First-principles data

tetragonal ZrO2, +1% uniaxial strain along [100]; PBEsol; atomic volume: 11.1 Å3/atom [experiment: unstrained ZrO2 (P42/nmc): volume = 11.13 Å³/atom (diffraction)]
C9H19B10N (space group P-1, No. 2); r²SCAN+rVV10; formation energy: -0.09 eV atom⁻¹
MgTi2Ir3 (space group P4/mmm, No. 123); r2SCAN; spectral position of the reflectivity minimum: 510 nm; dip reflectivity R_dip: 49 %
Y2CuSi3 (space group Imm2, No. 44); r2SCAN; stiffness coefficient c44: 78.3 GPa; stiffness coefficient c55: 75.2 GPa; stiffness coefficient c66: 80.0 GPa
Nb5Ga6 (space group Cmmm, No. 65); r2SCAN; N(E) within ~0.4 eV of EF: 0.375 states/eV per atom
SrMg4In8 (space group I4/mmm, No. 139); r2SCAN; plasma energy: 6.05 eV; rms Fermi velocity ⟨v_F²⟩^(1/2): 9.76 ×10⁵ m/s; ρ0λ product: 13.8 ×10⁻¹⁶ Ω m²; lowest plasma frequency ωp: 6.01 eV; maximum plasma frequency: 6.07 eV; resistivity scaling figure of merit ρλ for the best axis: 13.3 ×10⁻¹⁶ Ω m²
AcZnGeH (space group P3m1); r²SCAN shifted to the HSE06 gap; RI (long-wavelength limit): 4.02; ε∞: 16.2; optical constant n at 589 nm: 6.69; optical anisotropy Δn in the long-wavelength limit: 0.232; double refraction for 589 nm light: 0.342; energy at which direct absorption first reaches 1 per micrometre: 1.64 eV
ordered In0.75Al0.25Sb (space group P-43m, No. 215), In_Al defect, in the growth that favours it most; r²SCAN+rVV10 with HSE06 band edges; E_form (EF at midgap): -0.08 eV
NiCuAs2 (space group P-3m1, No. 164); r2SCAN; 3d-projected local density of states at the Fermi level per eV per nickel atom: 0.32; 3d-projected local density of states at the Fermi level per eV per copper atom: 0.13; 4s-projected local density of states at the Fermi level per eV per arsenic atom: 0.048; 4p-projected local density of states at the Fermi level per eV per arsenic atom: 0.35
ordered In0.5Ga0.5N (space group Pmc2_1, No. 26), In_Ga defect, in equilibrium with the phases into which the crystal would decompose; r²SCAN with HSE06 band edges; E_form (EF at midgap): 0.13 eV
Ba4SiAs4 (space group P42/nmc); r²SCAN+rVV10; average Ba Bader charge: 1.32 e; average Si Bader charge: 0.77 e; average As Bader charge: -1.52 e
InGaZnO4 (space group R3m, No. 160), -4.5% uniaxial strain along [11-20]; optPBE-vdW; atomic volume: 12.0 Å3/atom
NaLiTcO4 (space group Cmcm); r2SCAN; m*_DOS (electrons): 17 m_0; electron effective density of states (Nc) at 300 K: 1.8e+21 cm⁻³; energy offset of the next same-spin conduction band: 0.39 eV; hole effective mass mp*: 20 m_0; effective hole mass for density of states calculations: 25 m_0; 300 K effective density of valence-band states NV: 3.2e+21 cm⁻³
CaMg2Pd2As2 (space group R-3m, No. 166); r2SCAN; average interband dielectric loss factor ε″ over the 800–2500 nm band: 9.0
CaMgGe (space group P-62m); r²SCAN+D3(BJ); atomic volume: 22.6 Å3/atom
V2Te2O7F2 (space group P-1, No. 2), (010) surface plane, terminated by O over F, from the bulk band edges; HSE06; surface ionization potential: 7.58 eV
BaSr3Ir (space group Cmc2_1, No. 36); r²SCAN+rVV10; magnetic moment: 0.06 μB per atom
Cs2AuBrF8 (space group Immm, No. 71); r²SCAN shifted to the HSE06 gap; energy at which direct absorption first reaches 1 per micrometre: 6.09 eV; calculated absorption onset relative to the band gap: 1.85 eV; energy at which direct absorption first reaches 10 per micrometre: 6.24 eV; direct absorption coefficient at 589 nm: 0.00 per μm; ideal solar conversion efficiency of a 0.5 micron thick PV cell without phonon-assisted absorption: 0.0 %
YRu3AlSn (space group P63/mmc), +3.6% biaxial strain in the (0001) plane; r2SCAN; out-of-plane strain ε⊥ for the (0001) orientation: -2.500 %
SrLa3MgAlO8 (space group Amm2, No. 38); r2SCAN; ΔE_hull: 5 meV per atom; cohesive energy per atom: 6.43 eV atom⁻¹; volumetric mass density: 6.17 g cm⁻³
Mg4Ir7As6 (space group Im-3m); r2SCAN; CIE 1976 lightness: 75; colour parameter a*: -1; CIELAB b*: 8; colour coordinate C* (CIELAB): 8
cubic Ir (110)/cubic ThTe (110) interface, lattice match 3; r²SCAN+rVV10; work of separation W_sep: 4.08 J/m2; smallest cross-interface atomic separation: 2.47 Å; Φ(Ir) − Φ(ThTe): 2.40 eV
Ba2NiReO6 (space group Fm-3m, No. 225); r²SCAN+U; mean Bader atomic volume of barium: 20.7 Å3; mean Bader atomic volume of nickel: 8.8 Å3; mean Bader atomic volume of rhenium: 9.2 Å3; mean Bader atomic volume of oxygen: 11.9 Å3
BaSrF4 (space group I41/amd); r2SCAN; mean Bader atomic volume of barium: 23.7 Å3; mean Bader atomic volume of strontium: 16.9 Å3; mean Bader atomic volume of fluorine: 16.2 Å3
ordered In0.75Al0.25P0.75As0.25 (space group Amm2, No. 38); r2SCAN; formation energy: -0.45 eV atom⁻¹
RbNa2MnO4 (space group I-4, No. 82), on the lattice of RbNa2ReO4; PBEsol; magnetic moment: 0.25 μB per atom
Rb2SrPb2S4 (space group C2/m); r²SCAN+rVV10; m*_DOS (electrons): 0.82 m_0; electron effective density of states (Nc) at 300 K: 1.9e+19 cm⁻³; energy offset of the second conduction band from the first: 0.46 eV; hole effective mass mp*: 1.2 m_0; effective hole mass for density of states calculations: 2.6 m_0; 300 K effective density of valence-band states NV: 1e+20 cm⁻³
CaHOF (space group Pmn2_1, No. 31), (100) surface plane, 10.6 Å film; r²SCAN+rVV10; surface electron affinity χ: 1.18 eV
CoPuF5 (space group C2/c, No. 15); HSE06; calculated E_gap: 3.88 eV
AgSn2(PO4)3 (space group R-3); r2SCAN; electric field gradient Vzz at P: 0.46 ×10²¹ V/m²; P quadrupolar asymmetry parameter ηQ: 0.61
beta-AgGaO2; r2SCAN; phonon thermal conductivity κph in the direction where it is highest, from the Boltzmann equation with r2SCAN at 300 K: 0.99 W/(m K)
La2ScInO6 (space group P21/c); r2SCAN; ε∞: 4.51; vibrational part of the static dielectric constant: 22.1; RI: 2.12; birefringence δ: 0.040; reflectivity below the band gap: 0.129; electronic dipole polarizability: 17.6 Å³ per formula unit